DFT results

Task: estimate the r2SCAN+rVV10 result for ThSnS (space group P4/nmm).
Answer: magnetization M 0.0 μB/atom

Q: What does r2SCAN give for NbV5Mo2 (space group I4/mmm)?
A: The λ at the reflectance dip is 430 nm and the reflectance at the dip is 53 %.

Task: estimate the r2SCAN result for ZrPt (space group Cmcm).
Answer: elastic stiffness constant C11 215 GPa, elastic stiffness constant C12 113 GPa, elastic stiffness constant C13 164 GPa, elastic stiffness constant C22 293 GPa, elastic stiffness constant C23 143 GPa and elastic stiffness constant C33 276 GPa

Q: What does HSE06 give for fresnoite-type Na2VO(P2O7)?
A: The calculated minimum direct band gap is 4.37 eV.

Q: What does r2SCAN give for SrAl2S4 (space group Fddd) (300 K)?
A: The median phonon group velocity (heat-carrying modes, κ_max direction) is 2.2 km/s and the median τ of heat-carrying phonons along the κ_max direction is 17 ps.

Q: What does r2SCAN+rVV10 give for a film of tetragonal Ta2Si(112) on cubic C(111)?
A: The shortest interatomic distance across the interface is 1.99 Å.

Task: estimate the r2SCAN+rVV10 result for Cs3NaPu2Br9 (space group P-3m1).
Answer: Na–Br nearest-neighbor distance 2.83 Å, Pu–Br nearest-neighbor distance 2.85 Å and Cs–Br nearest-neighbor distance 3.99 Å

Q: What does r2SCAN + spin-orbit coupling give for positive charge carriers (holes) in Y6TeO12 (space group R-3)?
A: The largest ratio of power factor to scattering time at room temperature is 17 ×10¹⁰ W/(m K² s), the largest ratio of power factor to scattering time at 600 K is 20 ×10¹⁰ W/(m K² s) and the largest ratio of power factor to scattering time at 900 K is 19 ×10¹⁰ W/(m K² s).

Q: What does r2SCAN shifted to the HSE06 gap give for Li5Pt2H9 (space group I4/mcm)?
A: The calculated excess of the optical onset over the energy gap is 2.51 eV, the photon energy at which the direct absorption coefficient reaches 10 μm⁻¹ is 3.55 eV, the coefficient of direct absorption for 589 nm light is 0.036 per μm and the limiting efficiency of a 0.5-micrometre-thick solar cell based on the direct absorption spectrum is 0.7 %.

Q: What does r2SCAN give for Ta3Sb(PO4)6 (space group R3)?
A: The rms displacement of Ta along c at 298 K is 0.071 Å, the u_rms,⊥c(Ta, 298 K) is 0.072 Å, the rms displacement of Sb along c at 298 K is 0.088 Å, the u_rms,⊥c(Sb, 298 K) is 0.089 Å, the rms displacement of P along c at 298 K is 0.087 Å and the u_rms,⊥c(P, 298 K) is 0.081 Å.

Task: estimate the rigid-ion Morse (force field) result for rutile GeO2 (space group P42/mnm) (+6.75% shear strain between [001] and [110]).
Answer: lowest optical-branch frequency at the BZ center (negative for an imaginary mode) 190.9 cm⁻¹

Q: What does r2SCAN+U give for RbK2GdCr2O8 (space group C2)?
A: The K NQCC (absolute value) is 0.626 MHz, the highest nuclear quadrupole resonance frequency of potassium is 0.353 MHz, the principal component of the electric field gradient at the gadolinium site is -1.93 ×10²¹ V/m², the asymmetry parameter of the electric field gradient at Gd is 0.81, the Gd NQCC (absolute value) is 59.3 MHz and the highest nuclear quadrupole resonance frequency of gadolinium is 32.7 MHz.

Task: estimate the r2SCAN result for α-Sn (space group Fd-3m).
Answer: B0 43 GPa
When it is measured, the bulk modulus is 43 GPa (diamond cubic (alpha)).

Q: What does PBEsol give for Hg7S2Te5 (space group R3m) (at p = 0.5 GPa)?
A: The calculated electronic band gap is 0.0 eV.

Q: What does r2SCAN+U shifted to the HSE06 gap give for CsUBr5 (space group C2/c)?
A: The refractive index in the long-wavelength limit is 1.79, the electronic part of the relative permittivity (εel) is 3.19, the real part of the complex refractive index at 589 nm is 1.83, the optical anisotropy Δn in the long-wavelength limit is 0.066, the birefringence value (Δn) at λ = 589 nm is 0.077 and the Abbe number is 23.

Task: estimate the HSE06 result for NdPaO4 (space group Fd-3m) (remark: 4f levels left out).
Answer: calculated minimum direct band gap 4.53 eV

Q: What does PBEsol + spin-orbit coupling give for Ta4C3 (space group R3m)?
A: The ħω_ph at 50% of cumulative ρ(77 K) is 16 meV.

Task: estimate the r2SCAN+rVV10 result for a film of bct In(110) on rutile-type RuO2(100), coincidence cell 2.
Answer: work of separation (WoS) 1.62 J/m², shortest interatomic distance across the interface 2.05 Å and Φ(film) − Φ(substrate) -1.71 eV

Task: estimate the HSE06 result for CeY3S6 (space group P21/m).
Answer: calculated electronic band gap 1.9 eV

Task: estimate the r2SCAN+rVV10 with HSE06 band edges result for a cubic AlAs(110)/β-BaCu4S3(011) stack.
Answer: valence band lineup (film measured from the substrate) -0.508 eV and conduction band lineup (film measured from the substrate) 0.605 eV

Task: estimate the r2SCAN result for Ga2Al2Sn (space group P4/mbm).
Answer: 400–700 nm absorption cross section per volume of a sphere in water in the small-particle limit 2.6 μm²/μm³ and 700–1350 nm absorption cross section per volume of a sphere in water in the small-particle limit 0.62 μm²/μm³

Task: estimate the PBEsol result for hexagonal TaB2 (ε = -1.5% along [0001], all other strain components zero).
Answer: mean density of states in a window of roughly ±0.2 eV centred on EF 0.309 states/eV per atom, ⟨vF⟩ 9.178 10⁵ m/s, E_strained − E_unstrained 3.297 meV atom⁻¹ and uniaxial normal stress (compression negative) -7.669 GPa

Q: What does r2SCAN + spin-orbit coupling give for positive charge carriers (holes) in BaCaGa4O8 (space group Imm2)?
A: The Seebeck coefficient α for a doping density of 1e+18/cm³ at 900 K is 844 uV/K, the Seebeck coefficient α for a doping density of 1e+19/cm³ at 900 K is 646 uV/K, the Seebeck coefficient α for a doping density of 1e+20/cm³ at 900 K is 448 uV/K and the Seebeck coefficient α for a doping density of 1e+21/cm³ at 900 K is 255 uV/K.

Task: estimate the r2SCAN result for LaRh3PtB (space group P6/mmm).
Answer: La 5d partial density of states at the Fermi level per eV per La atom 0.35, La 4f partial density of states at the Fermi level per eV per La atom 0.064, Rh 4d partial density of states at the Fermi level per eV per Rh atom 0.91, Pt 5d partial density of states at the Fermi level per eV per Pt atom 0.84 and B 2p partial density of states at the Fermi level per eV per B atom 0.33

Q: What does r2SCAN+U+rVV10 give for ordered VBr0.5Cl1.5 (space group C2/m)?
A: The magnetization M is 0.0 μB/atom.

Task: estimate the r2SCAN result for ordered GaP0.75As0.25 (space group R3m) (remark: doubtful).
Answer: average electron effective mass 0.31 m_e

Q: What does PBEsol + spin-orbit coupling give for SrSnP (space group P4/nmm)?
A: The electrical resistivity along the a axis at room temperature is 26 micro-ohm cm and the electrical resistivity along the c axis at room temperature is 120 micro-ohm cm.

Task: estimate the HSE06 result for lithium niobate-type MgTiO3 ((10-10) in-plane biaxial strain of +1%).
Answer: calculated electronic band gap 5.1 eV
Experimentally, unstrained MgTiO3 (R-3) has a band gap of 3.7 eV (298 K).

Task: estimate the r2SCAN result for α-KAlH4.
Answer: energy above the hull (EAH) 0.0 meV atom⁻¹, E_coh per atom 2.57 eV per atom and theoretical density 1.28 g/cm3
When it is measured, the density is 1.24 g/cm³.

Q: What does r2SCAN give for AgPdSbS3 (space group P212121)?
A: The principal component of the electric field gradient at the silver site is -4.56 ×10²¹ V/m², the asymmetry parameter of the electric field gradient at Ag is 0.88, the principal component of the electric field gradient at the antimony site is -28.0 ×10²¹ V/m², the asymmetry parameter of the electric field gradient at Sb is 0.45, the Sb NQCC (absolute value) is 368 MHz and the highest nuclear quadrupole resonance frequency of antimony is 107 MHz.

Q: What does PBEsol give for A15 Ta3Au ((001) in-plane biaxial strain of -0.5%)?
A: The lowest optical-branch frequency at the BZ center (negative for an imaginary mode) is 73.83 cm⁻¹.

Q: What does r2SCAN give for Cr2CoB2 (space group Cmmm)?
A: The Co NQCC (absolute value) is 26.5 MHz, the highest nuclear quadrupole resonance frequency of cobalt is 5.68 MHz and the principal component of the electric field gradient at the boron site is -0.02 ×10²¹ V/m².